With r²SCAN, we obtain for Y5Pd4In (P4/mmm) a calculated E_gap of 0.0 eV.

Calculations on Ga4 O7 Sr1 (C2/c, No. 15) with HSE06 yield a calculated E_gap of 4.4 eV.

With r²SCAN, we obtain for ordered Ta0.5Nb0.5O2 (C2/m, No. 12) a calculated E_gap of 0.3 eV.

Calculations on Rb3 Sc2 Se6 Tb1 (C2/m, No. 12) with r²SCAN+rVV10 (remark: 4f levels left out) yield a calculated E_gap of 1.9 eV.

With LDA, we obtain for F1 Ga1 S1 (R3m, No. 160) a calculated E_gap of 3.0 eV.

Calculations on copper indium telluride (Pmn21, No. 31) (+3% (001) biaxial strain) with HSE06 yield a calculated E_gap of 0.4 eV. In experiments on unstrained CuInTe2 (I-42d), the band gap is 0.95 eV.

With r²SCAN, we obtain for TiRhIrAl (F-43m) a calculated E_gap of 0.0 eV.

Calculations on rhombohedral germanium monotelluride with r²SCAN yield a calculated E_gap of 0.6 eV. Experimentally, GeTe (R3m) has an optical gap of 0.5 eV.

With HSE06, we obtain for F10 Hg1 Sr4 (I4/m, No. 87) a calculated E_gap of 5.7 eV.

With HSE06, we obtain for Cu1 K1 Li1 O4 P1 (C2, No. 5) a calculated E_gap of 3.6 eV.

Calculations on Pd3 Sb1 Ti2 (C2/m, No. 12) with r²SCAN yield a calculated E_gap of 0.0 eV.

With HSE06, we obtain for CmTe2 (P4/nmm) a calculated E_gap of 0.0 eV.

With HSE06, we obtain for F2 H1 Li3 (P3m1, No. 156) a calculated E_gap of 6.1 eV.

Calculations on O18 Ra1 V13 (P1, No. 1) with r²SCAN+U yield a calculated E_gap of 0.7 eV.

With HSE06, we obtain for Pt1 Si2 Zr1 (R-3m, No. 166) a calculated E_gap of 0.0 eV.

With HSE06, we obtain for H6 La1 Na1 Ru1 (F-43m, No. 216) a calculated E_gap of 3.7 eV.